Computed values

PtPd₂Cu (Cmmm) | DFT-HSE06 (remark: without LO-TO splitting) | highest-frequency Γ mode without LO–TO splitting: 242 cm⁻¹
Mg₂RhH₅ (P4/nmm) | DFT-r2SCAN (remark: has imaginary modes; without LO-TO splitting) | highest-frequency Γ mode without LO–TO splitting: 2017 cm⁻¹
Tl2HgSiSe4 (I-42m), +1.2% shear strain between [110] and [001] | SevenNet-0 (machine-learned potential) (remark: without LO-TO splitting) | highest-frequency Γ mode without LO–TO splitting: 350 cm⁻¹
Hf₂Si (I4/mcm), under uniaxial strain of +2% in the [110] direction | DFT-HSE06 (remark: without LO-TO splitting) | highest-frequency Γ mode without LO–TO splitting: 343 cm⁻¹
γ-TiAl (P4/mmm) | DFT-r2SCAN (remark: without LO-TO splitting) | highest-frequency Γ mode without LO–TO splitting: 315 cm⁻¹
Sr₂Li₂SSeF₂ (P4mm) | DFT-r2SCAN (remark: without LO-TO splitting) | highest-frequency Γ mode without LO–TO splitting: 449 cm⁻¹
titanite-type CaGe2O5 (C2/c), -1% biaxial strain in the (001) plane | DFT-PBEsol (remark: without LO-TO splitting) | highest-frequency Γ mode without LO–TO splitting: 850 cm⁻¹
SiC (P3m1) | Vashishta (force field) (remark: without LO-TO splitting) | highest-frequency Γ mode without LO–TO splitting: 1029 cm⁻¹ [measured: SiC (3-layer polytype, F-43m): highest zone-centre phonon = 795 cm⁻¹ (Raman)]
KF (Pm-3m) | DFT-r2SCAN (remark: without LO-TO splitting) | highest-frequency Γ mode without LO–TO splitting: 164 cm⁻¹ [measured: KF (Fm-3m): highest zone-centre phonon = 185.8 cm⁻¹]
PbAs₂Te₄ (R-3m) | DFT (LDA) (remark: without LO-TO splitting) | highest-frequency Γ mode without LO–TO splitting: 189 cm⁻¹
Bi4O7 (P-1) | DFT-r2SCAN (remark: without LO-TO splitting) | highest-frequency Γ mode without LO–TO splitting: 649 cm⁻¹
TaGeSe₂ (P-6m2) | HISS (remark: without LO-TO splitting) | highest-frequency Γ mode without LO–TO splitting: 301 cm⁻¹
CsK₂SbO₄ (I-42m), under 5 GPa pressure | DFT-PBEsol (remark: without LO-TO splitting) | highest-frequency Γ mode without LO–TO splitting: 722 cm⁻¹
CuGaI₄ (I-4), under 1.5 GPa pressure | DFT-r2SCAN (remark: without LO-TO splitting) | highest-frequency Γ mode without LO–TO splitting: 217 cm⁻¹
ZrPt₂In₅ (I4/mmm) | PET-OMat-S (machine-learned potential) (remark: without LO-TO splitting) | highest-frequency Γ mode without LO–TO splitting: 158 cm⁻¹
GaAl₃N₃As (Pm), under uniaxial strain of +0.8% in the [100] direction | DFT-PBEsol (remark: without LO-TO splitting) | highest-frequency Γ mode without LO–TO splitting: 701 cm⁻¹
CdI2-type HfSe₂, uniaxially strained by -2.4% along [11-20], zero transverse strain | r²SCAN+D3(BJ) (remark: without LO-TO splitting) | highest-frequency Γ mode without LO–TO splitting: 229 cm⁻¹
BaCeN2 (P63/mmc) | DFT-r2SCAN (remark: without LO-TO splitting) | highest-frequency Γ mode without LO–TO splitting: 493 cm⁻¹
Sc₂ZrTiCu₈ (I4/mmm) | DFT-PBEsol (remark: without LO-TO splitting) | highest-frequency Γ mode without LO–TO splitting: 282 cm⁻¹
Pd₆AuCu₂Sn₃ (Pmmm), biaxial ε∥ = -0.75%, (010) plane | SevenNet-0 (machine-learned potential) (remark: without LO-TO splitting) | highest-frequency Γ mode without LO–TO splitting: 164 cm⁻¹
NaBS2 (R-3c) | DFT-r2SCAN (remark: without LO-TO splitting) | highest-frequency Γ mode without LO–TO splitting: 968 cm⁻¹
ZrTiW2N2 (Amm2) | MACE-MPA-0 (machine-learned potential) (remark: without LO-TO splitting) | highest-frequency Γ mode without LO–TO splitting: 454 cm⁻¹
Hg₄TeSe₂S (I-42m) | r²SCAN+rVV10 (remark: has imaginary modes; without LO-TO splitting) | highest-frequency Γ mode without LO–TO splitting: 244 cm⁻¹
SrAg2SnGe (Imm2) | PET-OMat-S (machine-learned potential) (remark: without LO-TO splitting) | highest-frequency Γ mode without LO–TO splitting: 195 cm⁻¹